Compound & Space group & Theory & Remark & Result & experiment \\
\hline
film of PbTiO$_{3}$(100) [P4mm] on RbAu(110) [Pm-3m] & - & r²SCAN+rVV10 & - & work of interfacial separation 0.78 J/m2; minimum interfacial distance 2.78 angstrom; interface dipole potential 1.01 eV & - \\
Ce5Ru19P12 & P-62m & r2SCAN & - & density of states at the Fermi level 0.55 per eV per atom & - \\
orthorhombic Zn$_{3}$In$_{3}$Ga$_{8}$ & Immm & r2SCAN & - & Ga 4s PDOS per atom integrated over occupied states 1.2; E$_{F}$-referenced center of mass of the occupied Ga 4s partial DOS -5.99 eV; Ga 4p PDOS per atom integrated over occupied states 2.2; E$_{F}$-referenced center of mass of the occupied Ga 4p partial DOS -3.95 eV & - \\
monoclinic Fe$_{2}$Ti$_{2}$O$_{7}$ & C2/m & r²SCAN+U & - & E$_{hull}$ 91 meV atom⁻¹; ρ 3.92 g/cm3 & - \\
TiOCl & Pmmn & PBE0 & - & calculated band gap 3.09 eV & band gap 2.0 eV (orthorhombic FeOCl type, optical spectroscopy) \\
Ruddlesden-Popper Sr$_{2}$ZrO$_{4}$ & - & r2SCAN & - & ion-clamped dielectric constant 3.88; refr. index 1.97; linear birefringence 0.026; optical reflectivity at photon energies below E$_{g}$ 0.107; electronic polarizability 12.7 Å³ per formula unit; highest infrared-active longitudinal optical mode frequency 738 cm^-1 & - \\
rhombohedral Sc$_{3}$Hf$_{3}$TiN$_{8}$ & R-3m & r2SCAN & - & cell volume per atom 11.8 Å^3/atom & - \\
Mg6AlBi & Amm2 & r2SCAN & metallic, and in good metals electrons carry most of the heat & B/G ratio 2.78; longitudinal wave speed c$_{L}$ 4.31 km/s; transverse speed of sound 2.12 km/s; Debye-averaged speed of sound 2.38 km/s; θ$_{D}$ 251 K; κ$_{L}$,min 0.59 W/m-K & - \\
KH(100) [Fm-3m] covered by NdS$_{2}$(100) [P2$_{1}$/c] & - & r²SCAN+rVV10 with HSE06 band edges & 4f levels left out & barrier height for holes going from NdS$_{2}$ to KH 0.61 eV; barrier height for electrons going from KH to NdS$_{2}$ -2.88 eV & - \\
monoclinic MgAg$_{2}$Au$_{6}$ & C2/m & r2SCAN & - & magnesium electric field gradient (V$_{zz}$) -0.20 ×10²¹ V/m²; Mg-site field-gradient asymmetry parameter 0.70; magnitude of the Mg quadrupole coupling constant 0.979 MHz; highest NQR transition frequency for Mg 0.272 MHz; silver electric field gradient (V$_{zz}$) 3.66 ×10²¹ V/m²; Ag-site field-gradient asymmetry parameter 0.14 & - \\
CoIr2Al3 & P4/mmm & r2SCAN & - & magnitude of the Co spin magnetic moment with spin-orbit coupling 0.71 μB & - \\
Sr3ZnGe2 & Pnma & r2SCAN & - & average atomic basin volume of strontium from Bader analysis 22.7 Å^3; average atomic basin volume of zinc from Bader analysis 23.5 Å^3; average atomic basin volume of germanium from Bader analysis 43.7 Å^3 & - \\
SmCr2B6 & Immm & r2SCAN & - & chromium electric field gradient (V$_{zz}$) 3.88 ×10²¹ V/m²; Cr-site field-gradient asymmetry parameter 0.45; magnitude of the Cr quadrupole coupling constant 14.1 MHz; highest NQR transition frequency for Cr 7.26 MHz & - \\
rhombohedral Ta$_{3}$Mo$_{4}$ & R3m & r2SCAN & - & D(E) averaged from about 0.2 eV below to about 0.2 eV above E$_{F}$ 0.500 states/eV per atom & - \\
tetragonal Ta$_{2}$CrIr & P4/mmm & BEEF-vdW & - & D(E) averaged from about 0.2 eV below to about 0.2 eV above E$_{F}$ 0.715 states/eV per atom; Fermi-surface average of v$_{F}$ 3.730 10⁵ m/s & - \\
Hf3Zr3VBi2 & P-62m & LDA & doubtful: it includes the strain energy of another functional's geometry & heat of formation -0.25 eV atom⁻¹ & - \\